Calculated properties

Q: What does HSE give for C20H12CuN2O4 [C2/c, monoclinic]?
A: The largest absolute integrated magnetization in any Cu atomic sphere is 0.71 Bohr magnetons.

Task: estimate the r²SCAN+rVV10 result for Y4TaN5 [I4, tetragonal].
Answer: net magnetization 0.0 μB per atom

Task: estimate the r²SCAN+rVV10 result for MgCoSi2 [Cmcm, orthorhombic].
Answer: r2SCAN+rVV10 work of adhesion to MgO(001) 0.82 J m-2, r2SCAN+rVV10 interface energy with MgO(001) 2.10 J m-2 and wetting ratio Wad/2γ with MgO(001) (r²SCAN+rVV10) 0.25

Q: What does r²SCAN give for Nb6FeAl2 [P-62m]?
A: The μ0M is 0.032 T and the spin polarization P at the Fermi energy is 4 %.

Q: What does r²SCAN+rVV10 shifted to the HSE06 gap give for C4H4BaO6 [P21/c, monoclinic]?
A: The photon energy at which the direct absorption coefficient reaches 1 μm⁻¹ is 6.51 eV, the computed absorption onset relative to the band gap is 0.15 eV, the photon energy at which the direct absorption coefficient reaches 10 μm⁻¹ is 7.23 eV, the direct-transition absorption coefficient α(589 nm) is 0.00 per μm and the ideal solar cell efficiency for a 0.5 μm thick absorber with direct absorption only is 0.0 %.

Q: What does r²SCAN + spin-orbit coupling give for holes in Ag2CdSnSe4 [I-42m, tetragonal] (remark: The undoped crystal's own electrons and holes change the coefficient by 10 μV/K or more up to 10¹⁸ per cm³ at 300 K, up to 10¹⁹ at 600 K and up to 10²⁰ at 900 K, and the second set's often at heavier doping and lower temperature too. Those values, of which some even have their sign reversed, hang on the gap, and on giving electrons and holes the same relaxation time. r2SCAN usually makes a gap too narrow. HSE06 gives these bands a gap of 0.65 eV)?
A: The 600 K Seebeck coefficient when doped to 1e+18 carriers per cubic centimeter is -86 uV/K, the 600 K Seebeck coefficient when doped to 1e+19 carriers per cubic centimeter is 199 uV/K, the 600 K Seebeck coefficient when doped to 1e+20 carriers per cubic centimeter is 250 uV/K and the 600 K Seebeck coefficient when doped to 1e+21 carriers per cubic centimeter is 117 uV/K.

Q: What does r²SCAN+rVV10 give for C24H30O18P6Tb2 [P-1]?
A: The conduction-band effective mass at 8° from the a axis is 1.4 m0 and the electron effective mass at 18° from the normal to the ac plane is 4.3 m0.

Task: estimate the PBE0 result for the Mg_Sc–Mg_Sc pair in cubic Sc2O3 (remark: the host may rearrange around Mg_Sc–Mg_Sc(+2); the host may rearrange around Mg_Sc(+1)).
Answer: binding energy for Mg_Sc[+] + Mg_Sc[+] ⇌ (Mg_Sc-Mg_Sc)[2+] (positive = bound) 0.89 eV

Task: estimate the r²SCAN+rVV10 result for bulk Janus 3R-MoSeS.
Answer: conduction-band effective mass 0.68 m0

Task: estimate the r²SCAN+rVV10 with HSE06 band edges result for the point defect Zn_Te in MgZn2Te3 [Cc, monoclinic] (Wyckoff 4a (0.37, 0.24, 0.63), at the chemical potential limit that most favors the defect).
Answer: ΔEf(q = -4) with the Fermi energy at the VBM 12.26 eV

Task: estimate the r²SCAN+rVV10 result for 119Sn Mössbauer spectroscopy of Rb2MnSnTe4 [Fddd, orthorhombic].
Answer: chemical isomer shift of tin relative to SnO2 or CaSnO3 1.77 mm/s, tin quadrupole splitting Δ 0.08 mm/s, EFG tensor eigenvalue Vzz for Sn -0.88 ×10²¹ V/m² and (Vxx − Vyy)/Vzz at the Sn site 0.42

Task: estimate the r²SCAN and r²SCAN+rVV10 result for Pb2CdO2Cl2 [C2/m, monoclinic].
Answer: ε∞ 4.51, lattice contribution to the permittivity ε_latt 10.6, n 2.12, Δn 0.101, electronic zero-frequency reflectivity R(0) 0.129 and αel 19.3 Å³ per formula unit

Task: estimate the r²SCAN+U result for Rb2U(PO4)2 [P-3, trigonal].
Answer: μ0M 0.097 T

Task: estimate the r²SCAN result for Ti10Ge3As3 [P-62m].
Answer: reflectance dip wavelength 600 nm and R_min at the reflectivity dip 48 %

Q: What does r²SCAN give for CoPtPdNi [P2/m, monoclinic]?
A: The density of electronic states g(E) within roughly 0.2 eV on either side of the Fermi level is 0.794 states/eV per atom, the average electron speed at the Fermi level is 3.720 10⁵ m/s, the degree of spin polarisation around EF is -62.55 % and the maximum spin magnetic moment on a single atom is 2.149 Bohr magnetons.

Q: What does r²SCAN+rVV10 give for Rb6Sn5I6F10 [C2/m, monoclinic]?
A: The average QTAIM charge of Rb is 0.88 e, the average QTAIM charge of Sn is 1.36 e, the average QTAIM charge of I is -0.66 e and the average QTAIM charge of F is -0.81 e.

Task: estimate the r²SCAN result for Pt6InGa [P4/mmm, tetragonal].
Answer: ΔHf -0.4 eV per atom

Q: What does GGA-PBEsol give for Ti4MoAl3 [P4/mmm, tetragonal]?
A: The density of electronic states g(E) within roughly 0.2 eV on either side of the Fermi level is 0.789 states/eV per atom.

Q: What does r²SCAN+rVV10 give for Cs2NpBr6 [Fm-3m, cubic]?
A: The energy above the convex hull is 0.0 meV/atom, the cohesive energy (E_coh) is 3.65 eV per atom, the density is 4.94 g cm⁻³ and the E_form (SOC) is -2.041 eV per atom.
As measured, Cs2NpBr6 (Fm-3m) has a formation enthalpy of -1682 kJ/mol (298.15 K, selected value of the NEA critical review).

Task: estimate the r²SCAN+rVV10 with HSE06 band edges result for Ba on Cs's site in CsSmSiS4 [P212121] (in the growth that favours it most) (remark: further charges may be stable).
Answer: defect formation energy at mid-gap 0.22 eV

Task: estimate the r²SCAN result for MgIn7 [Fm-3m, cubic].
Answer: superconducting Tc for a Coulomb pseudopotential of 0.10 3.8 K and superconducting Tc for a Coulomb pseudopotential of 0.16 2.3 K

Task: estimate the LAK result for LaFeGa5 [P4/mmm, tetragonal] (remark: not the ground state; doubtful).
Answer: density of electronic states g(E) within roughly 0.2 eV on either side of the Fermi level 0.466 states/eV per atom

Q: What does r²SCAN+rVV10 give for Ba6P3O [Cmc21, orthorhombic] (remark: metallic, and in good metals electrons carry most of the heat)?
A: The bulk modulus divided by modulus of rigidity is 2.86, the longitudinal sound velocity is 3.19 km/s, the vt is 1.56 km/s, the average speed of sound is 1.75 km/s, the Debye temperature is 157 K and the minimum lattice contribution to the thermal conductivity is 0.32 W/m·K.

Task: estimate the r²SCAN result for Ti4PdBi [C2/m, monoclinic].
Answer: ΔHf -0.3 eV per atom